Task: estimate the hybrid DFT (HSE06) result for tetragonal Pb$_2$CsBr$_5$ (space group I4/mcm, no. 140).
Answer: calculated minimum vertical gap between the valence and conduction bands 4.11 eV, calculated E$_g$ (with SOC) 3.27 eV and calculated direct gap E$_g$,dir with spin-orbit coupling included 3.48 eV
Measurements on it find an optical gap of 3.8 eV (powder, diffuse reflectance onset).

Task: estimate the hybrid DFT (HSE06) result for Ba2AlSbSe5 (space group Cmc21).
Answer: calculated minimum vertical gap between the valence and conduction bands 2.23 eV, calculated E$_g$ (with SOC) 1.83 eV and calculated direct gap E$_g$,dir with spin-orbit coupling included 2.12 eV

Q: What does hybrid DFT (HSE06) give for PdCs$_2$H$_4$F$_{10}$ (space group P2$_1$/c, no. 14)?
A: The calculated minimum vertical gap between the valence and conduction bands is 4.41 eV and the calculated E$_g$ (with SOC) is 4.35 eV.

Q: What does hybrid DFT (HSE06) give for NpUCe$_2$N$_6$ (space group P2$_1$/c, no. 14)?
A: The calculated minimum vertical gap between the valence and conduction bands is 1.04 eV.

Q: What does GW (G₀W₀@r2SCAN) give for Ba4SbPO (space group I4mm)?
A: The calculated minimum vertical gap between the valence and conduction bands is 1.53 eV, the quasiparticle residue at the top of the valence band is 0.75, the quasiparticle residue at the bottom of the conduction band is 0.78, the calculated E$_g$ (with SOC) is 1.41 eV and the calculated direct gap E$_g$,dir with spin-orbit coupling included is 1.41 eV.

Q: What does hybrid DFT (HSE06) give for As2O2S (space group Pc)?
A: The calculated minimum vertical gap between the valence and conduction bands is 3.33 eV.

Task: estimate the hybrid DFT (HSE06) result for Fe$_5$O$_3$F$_7$ (space group C2, no. 5).
Answer: calculated minimum vertical gap between the valence and conduction bands 1.40 eV

Q: What does r2SCAN+rVV10 give for Bi$_2$MgYbK$_2$ (space group P-4m2, no. 115)?
A: The calculated minimum vertical gap between the valence and conduction bands is 0.19 eV and the calculated E$_g$ (with SOC) is 0.05 eV.

Task: estimate the hybrid DFT (HSE06) result for Ti$_2$MnS$_6$ (space group C2/m, no. 12).
Answer: calculated minimum vertical gap between the valence and conduction bands 0.67 eV

Task: estimate the hybrid DFT (HSE06) result for InSnTe3 (space group R-3).
Answer: calculated minimum vertical gap between the valence and conduction bands 0.96 eV

Task: estimate the hybrid DFT (HSE06) result for C$_{13}$H$_{18}$N$_2$O (space group P2$_1$, no. 4).
Answer: calculated minimum vertical gap between the valence and conduction bands 4.87 eV and calculated E$_g$ (with SOC) 4.87 eV

Q: What does GW (G₀W₀@r2SCAN) give for AlGaAg$_2$Te$_4$ (space group I-4, no. 82)?
A: The calculated minimum vertical gap between the valence and conduction bands is 1.77 eV, the quasiparticle residue at the top of the valence band is 0.77, the quasiparticle residue at the bottom of the conduction band is 0.79, the calculated E$_g$ (with SOC) is 1.61 eV and the calculated direct gap E$_g$,dir with spin-orbit coupling included is 1.61 eV.

Task: estimate the hybrid DFT (HSE06) result for LaKPo$_2$ (space group R-3m, no. 166).
Answer: calculated minimum vertical gap between the valence and conduction bands 2.58 eV, calculated E$_g$ (with SOC) 1.10 eV and calculated direct gap E$_g$,dir with spin-orbit coupling included 1.93 eV

Q: What does r2SCAN+rVV10 give for Mg$_3$Rb$_4$Br$_{10}$ (space group I4/mmm, no. 139)?
A: The calculated minimum vertical gap between the valence and conduction bands is 4.30 eV.

Q: What does hybrid DFT (HSE06) give for Er$_3$SmS$_6$ (space group P2$_1$/m, no. 11) (remark: 4f levels left out)?
A: The calculated minimum vertical gap between the valence and conduction bands is 1.83 eV.

Q: What does r2SCAN+U give for Mn$_3$Li$_2$F$_8$ (space group R-3m, no. 166)?
A: The calculated minimum vertical gap between the valence and conduction bands is 3.34 eV.

Task: estimate the hybrid DFT (HSE06) result for Pu$_2$LaK$_3$S$_6$ (space group C2/m, no. 12).
Answer: calculated minimum vertical gap between the valence and conduction bands 2.51 eV

Q: What does hybrid DFT (HSE06) give for WMg$_2$AgO$_6$ (space group P1, no. 1)?
A: The calculated minimum vertical gap between the valence and conduction bands is 1.37 eV and the calculated E$_g$ (with SOC) is 1.37 eV.

Q: What does hybrid DFT (HSE06) give for Mg$_3$CaSiN$_4$ (space group I4$_1$/a, no. 88)?
A: The calculated minimum vertical gap between the valence and conduction bands is 3.90 eV and the calculated E$_g$ (with SOC) is 3.70 eV.

Task: estimate the hybrid DFT (HSE06) result for Sb$_2$O$_2$Se (space group Pnnm, no. 58).
Answer: calculated minimum vertical gap between the valence and conduction bands 1.66 eV, D$_{calc}$ 6.57 g/cm³ and energy relative to competing phases 156 meV/atom

Task: estimate the GW (G₀W₀@r2SCAN) result for Ba$_3$P$_2$S$_8$ (space group P-3m1, no. 164).
Answer: calculated minimum vertical gap between the valence and conduction bands 3.73 eV, quasiparticle residue at the top of the valence band 0.78, quasiparticle residue at the bottom of the conduction band 0.81, calculated E$_g$ (with SOC) 3.73 eV and calculated direct gap E$_g$,dir with spin-orbit coupling included 3.73 eV

Task: estimate the hybrid DFT (HSE06) result for YOF (space group P2$_1$/c, no. 14).
Answer: calculated minimum vertical gap between the valence and conduction bands 6.79 eV and calculated E$_g$ (with SOC) 6.66 eV
When YOF (R-3m) is measured, the band gap is 7.2 eV (powder).

Task: estimate the hybrid DFT (HSE06) result for Gd$_2$O$_2$CN$_2$ (space group P6$_3$/mmc, no. 194).
Answer: calculated minimum vertical gap between the valence and conduction bands 5.09 eV

Q: What does hybrid DFT (HSE06) give for CoCaF$_4$ (space group Cmmm, no. 65)?
A: The calculated minimum vertical gap between the valence and conduction bands is 5.24 eV.

Q: What does PBE0 give for InBa$_2$SbSe$_5$ (space group Cmc2$_1$, no. 36)?
A: The calculated minimum vertical gap between the valence and conduction bands is 2.69 eV.

Q: What does GW (G₀W₀@r2SCAN) give for CdGaSbSe (space group R3m)?
A: The calculated minimum vertical gap between the valence and conduction bands is 1.05 eV, the quasiparticle residue at the top of the valence band is 0.77, the quasiparticle residue at the bottom of the conduction band is 0.79, the calculated E$_g$ (with SOC) is 0.84 eV and the calculated direct gap E$_g$,dir with spin-orbit coupling included is 0.84 eV.

Task: estimate the r2SCAN+rVV10 result for HfBeCs$_2$S$_4$ (space group Fddd, no. 70).
Answer: calculated minimum vertical gap between the valence and conduction bands 3.34 eV and calculated E$_g$ (with SOC) 3.23 eV

Task: estimate the hybrid DFT (HSE06) result for Zr3BrCl7 (space group P3m1).
Answer: calculated minimum vertical gap between the valence and conduction bands 1.63 eV

Task: estimate the hybrid DFT (HSE06) result for TaGd$_3$O$_7$ (space group P-1, no. 2).
Answer: calculated minimum vertical gap between the valence and conduction bands 5.09 eV and calculated E$_g$ (with SOC) 4.99 eV

Q: What does hybrid DFT (HSE06) give for MoYN$_3$ (space group C2/c, no. 15)?
A: The calculated minimum vertical gap between the valence and conduction bands is 3.20 eV and the calculated E$_g$ (with SOC) is 2.98 eV.

Task: estimate the hybrid DFT (HSE06) result for DyKSiS$_4$ (space group P2$_1$, no. 4) (remark: 4f levels left out).
Answer: calculated minimum vertical gap between the valence and conduction bands 3.92 eV

Task: estimate the hybrid DFT (HSE06) result for CrCuSr$_2$O$_3$S (space group P4/nmm, no. 129).
Answer: calculated minimum vertical gap between the valence and conduction bands 2.91 eV